Simulation summary

According to PET-OMat-S (machine-learned potential), the Zr-Ta-Au compound Zr5TaAu2 [P-4m2] has a shear modulus (Hill average) of 57.21 GPa, a Young's modulus (Hill average) of 148.7 GPa, an elastic constant C11 of 239.1 GPa, an elastic constant C12 of 62.84 GPa, an elastic constant C13 of 63.39 GPa and an elastic constant C33 of 254.6 GPa.
According to DFT (r2SCAN), HfTi3Zn8 [P3m1] has a nearest neighbours (Zn–Zn) of 2.46 Å, a nearest neighbours (Ti–Zn) of 2.91 Å and a nearest neighbours (Hf–Zn) of 2.96 Å.
According to r2SCAN and r2SCAN+rVV10, Ba5SnTe6 (barium tin telluride) [C2/m] has a highest polar longitudinal frequency of 143 cm-1.
At the DFT (r2SCAN) level, Co30Fe52Hf18 amorphous alloy (remark: a learned potential made the glass) shows a harmonic heat capacity (500 K) of 0.308 J/(g K) and a harmonic heat capacity (600 K) of 0.311 J/(g K).
At the DFT (r2SCAN) level, ZnY8Se4S3 [R-3m] shows an interband ε2 (0.5 eV) of 53, an interband ε2 (0.75 eV) of 37, an interband ε2 (1 eV) of 22, an interband ε2 (1.25 eV) of 15, an interband ε2 (1.5 eV) of 10 and an interband ε2 (2 eV) of 6.5.
At the r2SCAN with HSE06 band edges level, a Nd-for-Sn substitution in tin(II) oxysulfate [P-42_1c] (on the 8e position, fractional coordinates 0.01, 0.16, 0.13) shows a unpaired electrons outside 4f shells (charge +1) of 0.00, a unpaired electrons outside 4f shells (charge 0) of 1 and a unpaired electrons outside 4f shells (charge -3) of 0.00.
According to r2SCAN+rVV10, KTlCuCl3 [Cmcm] has a mean electron effective mass of 0.51 electron masses.
At the HSE06+SOC level, electron transport in La2MgO4 (lanthanum magnesium oxide) [Cmce] shows a Seebeck coefficient at 300 K (doping 1e+18 per cm³) of -486 μV/K, a Seebeck coefficient at 300 K (doping 1e+19 per cm³) of -290 μV/K, a Seebeck coefficient at 300 K (doping 1e+20 per cm³) of -114 μV/K and a Seebeck coefficient at 300 K (doping 1e+21 per cm³) of -26 μV/K.
According to DFT (r2SCAN), vanadium dioxide [P2_1/c] has a shear modulus of 66 GPa and a Young's modulus of 175 GPa.
At the DFT (r2SCAN) level, Sr2Pt4SnSb3 (strontium platinum tin antimonide) [P-4m2] shows a width of hyperbolic range of 0.00 eV and a mean interband ε2 from 800 to 2500 nm of 26.
According to DFT (r2SCAN), BaRuGaP (barium ruthenium gallium phosphide) [P4/nmm] has a states at the Fermi level of 0.31 per eV per atom.
At the DFT (r2SCAN) level, SrCa2F6 (strontium calcium fluoride) [I4/mmm] shows a volume of 14.3 Å³ per atom.
According to strained cells' stresses (r2SCAN), ordered Cd0.5Zn0.5Sb [P2_1/c] (temperature: 600, bands: hse06, carriers: holes, doping: 19) has a longitudinal modulus, as AMSET was given it of 87 GPa.
According to DFT (r2SCAN), CaYO4B [Pnma] has a rms displacement along one axis at 0 K (Ca) of 0.047 Å, a rms displacement along one axis at 0 K (Y) of 0.035 Å, a rms displacement along one axis at 0 K (B) of 0.053 Å and a rms displacement along one axis at 0 K (O) of 0.057 Å.
At the DFT (PBEsol) level, Na2BeGeS4 [I-4] (in the unit cell of BeAg2GeS4) shows an onset of strong absorption (10 per μm) of 3.467 eV, a reflectance at 589 nm of 18.17 %, a refractive index at 589 nm of 2.486, an extinction coefficient at 589 nm of 0.000, a refractive index at 193 nm of 2.493 and an extinction coefficient at 193 nm of 1.321.
At the an optimally tuned hybrid with spin-orbit coupling level, rhombohedral BTO shows a calculated band gap of 4.25 eV. When BaTiO3 (P4mm) is measured, the band gap is 3.3 eV (n-type).
At the r2SCAN+SOC level, the Fe-Pd-Au compound FePdAu [I4mm] shows an orbital moments (spins along c, Au) of 0.023 μB and an orbital moments (spins along [110], Au) of 0.032 μB.
At the r2SCAN with HSE06 band edges level, a Li-for-Be substitution in ordered BeSe0.5S0.5 [I-42d] (in the growth regime where the defect forms most readily) (remark: further charges may be stable) shows a formation energy with Fermi level at valence band top (charge 0) of 1.52 eV and a formation energy with Fermi level at valence band top (charge -1) of 2.19 eV.
According to DFT (r2SCAN), MgSn2Bi2 [Cmc21] (remark: doubtful: it relaxed to a cell whose proportions differ from the given one's by over 8%) has a lowest optical phonon at the zone centre (negative if imaginary) of 18.83 cm⁻¹.
At the DFT (PBEsol) level, Nb4B2SnTe [P-6m2] shows an elastic constant C33 of 258.4 GPa, an elastic constant C44 of 134.4 GPa, a Poisson's ratio (Hill average) of 0.261, a longitudinal speed of sound in a polycrystal of 5.881 km/s, a transverse speed of sound in a polycrystal of 3.344 km/s and an elastic Debye temperature of 437.3 K.
At the hybrid DFT (HSE06) level, calcium stannate [Pnma] shows a calculated band gap of 4.26 eV. Experiment gives it an optical gap of 4.44 eV (at an unstated temperature).
According to hybrid DFT (HSE06), Sr8LaTa6O24 (strontium lanthanum tantalum oxide) [P1] has a calculated band gap with spin-orbit coupling of 1.39 eV, a density of 6.44 g/cm³ and an energy above competing phases of 77 meV/atom.
According to r2SCAN+rVV10, AgCsH2Cl4 [I222] has an electron mass (along a) of 0.44 m_e, an electron mass (along c) of 0.50 m_e and an electron mass (along b) of 0.55 m_e.
At the DFT (r2SCAN) level, Sc2InGa2 [P4/mbm] shows a permittivity at 633 nm (ε1) of 2.0 and a permittivity at 633 nm (ε2) of 19.